Simulation summary

compound & symmetry & case & method & result & experimental value \\
\hline
Hf2 S1 Zr1 & Cmcm & - & r2SCAN & plasma frequency 2.93 eV; rms Fermi velocity 3.67 ×10⁵ m/s; resistivity times mean free path 22.1 ×10⁻¹⁶ Ω m²; lowest plasma frequency 2.55 eV; highest plasma frequency 3.29 eV; resistivity times mean free path along best axis 17.6 ×10⁻¹⁶ Ω m² & - \\
rutile IrO$_2$(100)/hexagonal AlN(11$\bar{2}$0) interface, coincidence cell 2 & - & - & r2SCAN+rVV10 & shortest distance across 1.52 Å; interface dipole 1.30 eV & - \\
S1 Se3 W2 & P$\bar{6}$m2 & at 600 K & r2SCAN+rVV10 & median speed (heat carriers along the best direction) 2.3 km/s; median lifetime (heat carriers along the best direction) 29 ps & - \\
Cd1 Cl6 Tl1 Tm1 & P$\bar{3}$1c & - & r2SCAN+rVV10 shifted to the HSE06 gap & refractive index at long wavelengths 1.80; electronic permittivity 3.25; refractive index at 589 nm 1.84; birefringence at long wavelengths 0.005; birefringence at 589 nm 0.005; Abbe number 31 & - \\
Cd1 S1 & P6$_3$mc & oxygen incorporated on the sulfur sublattice, site 2a at 0 0 0.13, in the growth that favours it most & r2SCAN+rVV10 with HSE06 band edges & formation energy with Fermi level at valence band top (charge +2) 1.20 eV; formation energy with Fermi level at valence band top (charge 0) 0.50 eV; formation energy with Fermi level at valence band top (charge -1) 3.42 eV & - \\
Bi1 Na1 Ni7 & P4/nmm & - & r2SCAN+rVV10 & shear modulus 33 GPa; Young's modulus 83 GPa & - \\
Li3VO4 & Pmn21 & - & r2SCAN & field gradient Vzz (V) 1.19 ×10²¹ V/m²; field gradient's asymmetry (V) 0.03; quadrupole coupling size (V) 1.49 MHz; highest NQR line (V) 0.320 MHz & quadrupole coupling = 1.44 MHz (for V, for ⁵¹V, at room temperature, by nuclear magnetic resonance, on a single crystal) \\
Ag1 In1 Se3 Zn1 & Cm & at 300 K & r2SCAN+rVV10 & frequency below which heat is carried (50%) 32 cm-1; frequency below which heat is carried (90%) 87 cm-1 & - \\
CsClO2 & Cmcm & - & r2SCAN & quadrupole coupling size (Cl) 96.1 MHz; highest NQR line (Cl) 50.0 MHz; field gradient Vzz (O) 24.6 ×10²¹ V/m²; field gradient's asymmetry (O) 0.40; quadrupole coupling size (O) 15.2 MHz; highest NQR line (O) 4.44 MHz & - \\
Sc2ZrAl3 & Imma & - & r2SCAN & site moments (Zr) 0.09 μB & - \\
Nb2Ni3Si & P63/mmc & - & r2SCAN & shear modulus 119 GPa; Young's modulus 304 GPa; Poisson ratio 0.27; density 8.35 g/cm³; hydrostatic bulk modulus 223 GPa; universal anisotropy index 0.01 & - \\
CaV2O5 & P21/m & Ba substituting for Ca, 1 in 4 & HSE06 & substitution energy 0.48 eV & - \\
CrPt4RhP & P4/mmm & - & AM05 & density of states within about 0.2 eV of the Fermi level 1.095 states/eV per atom; spin polarisation near the Fermi level 71.60 %; largest spin moment on one atom 2.568 μB & - \\
In2 Mg1 Po4(101) & I$\bar{4}$2m & 5.7 Å film & HISS & theoretical band gap 1.55 eV & - \\
N1 Nb1 O3 Zr1 & P2$_1$ & - & r2SCAN & volume 11.3 Å³/atom & - \\
LaSc3N4 & P4/mmm & - & PBEsol & lowest optical phonon at the zone centre (negative if imaginary) -487.9 cm⁻¹ & - \\